Simulation summary

* InNaTe2 [I4/mcm]: BEEF-vdW calculated E_g 0.6 eV
* Fr3SiTe3 [C2/m]: r2SCAN+rVV10 calculated E_g 1.9 eV
* Ag2InGaS4 [I-4]: HSE06 calculated E_g 1.8 eV
* NaCl-type magnesium selenide, uniaxially strained by -3% along [111]: OFR2 calculated E_g 1.9 eV; vs lab value: unstrained MgSe (zincblende, F-43m): band gap = 4.0 eV
* AlInMgO4 [R3m], +3% [0001] uniaxial strain, lateral dimensions fixed: LDA calculated E_g 2.4 eV
* ZrGe2O6 [P-31m]: G0W0 with spin-orbit coupling calculated E_g 5.9 eV
* Ni6Nb7 [R-3m]: r2SCAN calculated E_g 0.0 eV
* C7H5IO2 [P21]: LDA calculated E_g 2.2 eV
* Co2AsTe2, two-dimensional (2D) nanosheet: HISS+SOC calculated E_g 0.0 eV
* CuTlPTeSe2 [P21/c]: HSE06 calculated E_g 2.2 eV
* Co2Fe2Si [R-3m]: HSE03 calculated E_g 0.0 eV
* TiV2Ru [F-43m], at 3 GPa: PBEsol calculated E_g 0.0 eV
* Rb2NaSbSeS3 [Cm]: DD-r2SCANH with spin-orbit coupling calculated E_g 4.0 eV
* delafossite silver aluminium oxide [R-3m], 3 GPa: HSE06 calculated E_g 2.9 eV; vs lab value: AgAlO2 (3-layer polytype, R-3m) at ambient pressure: band gap = 3.2 eV (powder, diffuse reflectance)
* MnSrLi2Cl8 [P-1]: HSE06 calculated E_g 1.7 eV
* Al16C8TeS7 [I-4]: r2SCANh calculated E_g 2.1 eV
* AgAlSnTe4 [I-4]: HSE06 calculated E_g 1.2 eV
* Al2NiSc(001) slab [Cmcm], 16.6 Å slab: HSE06 calculated E_g 0.0 eV
* PdPtNd2P2 [P-6m2], same cell size and shape as La2PtPdP2: mBEEF calculated E_g 0.0 eV
* HfLaSbO6 [P312], biaxial ε_∥ = -1%, (11-20) plane: PBEsol0 calculated E_g 5.8 eV
* BiAlO3 [R3m]: HSE06 calculated E_g 4.0 eV
* ZnAg2SiS4 [Pc]: r2SCAN calculated E_g 2.2 eV; vs lab value: optical gap = 3.28 eV (at an unstated temperature, by diffuse reflectance spectroscopy)
* (NH4)2Rb3Al4TaF22 [P1]: HSE06 calculated E_g 4.5 eV
* Ba2Li2PSb(11-20) slab [P-6m2], 7.0 Å slab: SCAN+rVV10 calculated E_g 0.8 eV